Computed values

Bi$_2$OSe$_2$ (space group No. 129) by r2SCAN => atomic volume 24 A^3/atom
B20 PdAl, -1% equibiaxial strain in (001) by r2SCAN => atomic volume 14 A^3/atom
Mg$_3$ZnO$_4$ (space group No. 156), +1.5% equibiaxial strain in (0001) by PET-OMat-S (machine-learned potential) => atomic volume 13 A^3/atom
(CS$_2$)(S$_{12}$) (space group No. 166) by HSE06+D3 => atomic volume 25 A^3/atom [experiment: volume 25.30 Å³/atom (diffraction)]